Computed values

CaPbSSe (P4mm, no. 99) | GGA-PBEsol | computed smallest direct gap 0.409 eV
GeHf2O8Si (I-4m2, no. 119) | SCAN+rVV10 | computed smallest direct gap 5.530 eV
chalcopyrite AlCuTe2, +0.8% [100] uniaxial strain | LDA | computed smallest direct gap 1.197 eV [experiment: unstrained AlCuTe2 (I-42d): band gap = 2.06 eV]
(0 1 0)-oriented As2InK2Li surface (Cmce, no. 64), 7.8 Å thick film | HSE06 | computed smallest direct gap 1.009 eV